Simulation summary

formula	space group	system	theory	remark	result	experiment
Hf5ZnIn4	P4/mmm	-	r²SCAN	-	mean Bader charge (Hf) 0.83 e; mean Bader charge (Zn) -1.02 e; mean Bader charge (In) -0.79 e	-
LT-TiPtGe	-	-	PBEsol	-	shear modulus (Hill average) 64.53 GPa; Young's modulus (Hill average) 171.7 GPa; elastic constant C11 224.7 GPa; elastic constant C12 140.1 GPa; elastic constant C44 85.61 GPa; Poisson's ratio (Hill average) 0.330	-
TaP	P-6m2	-	r²SCAN	-	field gradient Vzz (Ta) -4.90 ×10²¹ V/m²; field gradient's asymmetry (Ta) 0.00; quadrupole coupling size (Ta) 376 MHz; highest NQR line (Ta) 80.6 MHz; field gradient Vzz (P) -0.23 ×10²¹ V/m²; field gradient's asymmetry (P) 0.00	TaP (I41md): field gradient asymmetry = 0.423 (for Ta, at 4.2 K, by nuclear quadrupole resonance, on a powder)
AlCrW2O8	P2/c	at 300 K	r2SCAN+U	-	lattice thermal conductivity (a) 11 W/(m K); lattice thermal conductivity (b) 9.1 W/(m K); lattice thermal conductivity (c) 9.8 W/(m K)	-
ZrPt4Zn3	Pmma	-	r²SCAN	-	mean Bader charge (Zr) 1.86 e; mean Bader charge (Pt) -0.90 e; mean Bader charge (Zn) 0.58 e	-
Mg3Cd3Se5Te	P3m1	-1.6% [0001] uniaxial strain	PBEsol	without LO-TO splitting	top optical phonon 304 cm⁻¹	-
Mg2SnNb2O8	C2/c	-	r²SCAN	-	gap slope with pressure -54.8 meV/GPa; calculated gap slope with log volume 6.08 eV; calculated least direct gap slope with log volume 6.06 eV; hydrostatic bulk modulus 111 GPa	-
BaVN2	P4/nmm	-	HISS	-	lowest optical phonon at the zone centre (negative if imaginary) -886.8 cm⁻¹	-
IrO2/Ge(111) interface	-	-	r2SCAN with HSE06 band edges	this method failed its lab check	electron barrier 0.44 eV; hole barrier 0.22 eV	-
V2O3(SeO3)2	P21/c	Pm on V's site, site 4e at 0.39 0.13 0.63	HSE06	4f levels left out	transition level above valence band (+1/0) 1.20 eV; transition level below conduction band (+1/0) 2.10 eV; transition level above valence band (0/-2) 2.07 eV; transition level below conduction band (0/-2) 1.23 eV	-
C49-TiSi2/Si(110) interface, with Er segregated at the interface	-	-	r2SCAN with HSE06 band edges	this method failed its lab check; 4f levels left out	electron barrier 0.28 eV; hole barrier 0.84 eV	-
Pb2US4I	C2/m	-	r2SCAN+rVV10	-	sizes of spin moments (with spin-orbit coupling, U) 1.08 μB	-
WMnPt6	P4/mmm	-	r²SCAN	-	electrons per atom (filled shells, W 5d) 4.8; band centre from the Fermi level (filled shells, W 5d) -4.24 eV; electrons per atom (filled shells, Mn 3d) 5.4; band centre from the Fermi level (filled shells, Mn 3d) -3.21 eV; electrons per atom (filled shells, Pt 5d) 9.0; band centre from the Fermi level (filled shells, Pt 5d) -3.97 eV	-
Hf2Zr4CoSn2	Amm2	-	PBEsol	-	energy of formation -0.45 eV per atom	-
3C-SiC	F-43m	Cr incorporated on the Si sublattice (Cr_Si)	r2SCAN with HSE06 band edges	-	emission width at 300 K (electron capture at charge +1) 0.43 eV	-
MnNi15Al4	P4/mmm	-	r²SCAN	-	site moments (Mn) 3.55 μB	-